At the MACE-MPA-0 (machine-learned potential) level, NiCoAl4 (space group I422) shows an atomic volume of 13.9 A^3/atom.

At the r2SCAN+rVV10 level, PbBi2O4Br2 (space group Ccce, no. 68) shows an atomic volume of 18.2 A^3/atom.

At the r2SCAN level, K2NaYP2 (space group P-4m2, no. 115) shows an atomic volume of 28.8 A^3/atom.

At the PBEsol level, B1 barium telluride shows an atomic volume of 41.8 A^3/atom. In the lab, BaTe (Fm-3m) shows a volume of 42.62 Å³/atom (diffraction).